Q: What does HSE06@PBE give for CuPt-ordered InAlP2 in R3m?
A: The calculated band gap is 2.04 eV.
In the lab, In0.5Al0.5P (zincblende random alloy, F-43m) shows a smallest direct gap of 2.6 eV (film, low-temperature optical absorption).

Q: What does DFT-HSE06 give for ScInBr6 in R3, #146?
A: The calculated band gap is 3.78 eV.

Task: estimate the DFT-r2SCAN result for Cu7Be4Zn3 in P4/mmm, #123.
Answer: calculated band gap 0.00 eV

Q: What does DFT-HSE06 give for RbAuH2 in P63/mmc?
A: The calculated band gap is 3.91 eV.

Task: estimate the DFT-HSE06 result for Cd3In2S6 in P3m1, #156.
Answer: calculated band gap 1.52 eV

Q: What does DFT-HSE06 give for ordered K0.5Na0.5CdH3 in R32, #155?
A: The calculated band gap is 0.00 eV.

Task: estimate the an optimally tuned hybrid with spin-orbit coupling result for lithium aluminum telluride (LiAlTe2) in Cc, #9.
Answer: calculated band gap 3.55 eV

Task: estimate the HSE06@PBE result for Al2S3 in Cc.
Answer: calculated band gap 3.96 eV
Measurements on Al2S3 (P61) find a band gap of 4.1 eV.

Task: estimate the DFT-PBEsol result for zinc-blende aluminum arsenide (+1% biaxial strain in the (001) plane).
Answer: calculated band gap 1.25 eV
In experiments on unstrained AlAs (cubic, F-43m), the band gap is 2.16 eV (indirect).

Task: estimate the DFT-PBEsol result for T2-MgAl2C2 in P-3m1, #164.
Answer: calculated band gap 1.65 eV

Task: estimate the DFT-HSE06 result for SnGeTeI2 in P3m1, #156.
Answer: calculated band gap 1.33 eV

Q: What does DFT-HSE06 give for NaAgBi2S4 in Cmc21, #36?
A: The calculated band gap is 1.76 eV.

Q: What does DFT-PBE give for lanthanum oxytelluride (La2O2Te) in I4/mmm, #139 (+4.5% biaxial strain in the (001) plane)?
A: The calculated band gap is 1.98 eV.

Q: What does DFT-r2SCAN give for ScFeInAl4 in P4/mmm, #123?
A: The calculated band gap is 0.00 eV.

Q: What does DFT-HSE06 give for Tb6MgO6Cl8 in P-3m1, #164 (remark: 4f levels left out)?
A: The calculated band gap is 5.71 eV.

Task: estimate the HSE06@PBE result for rock-salt sodium fluoride in Fm-3m, #225 (+1% biaxial strain in the (001) plane).
Answer: calculated band gap 8.34 eV
Experiment gives unstrained NaF (Fm-3m) a band gap of 11.5 eV.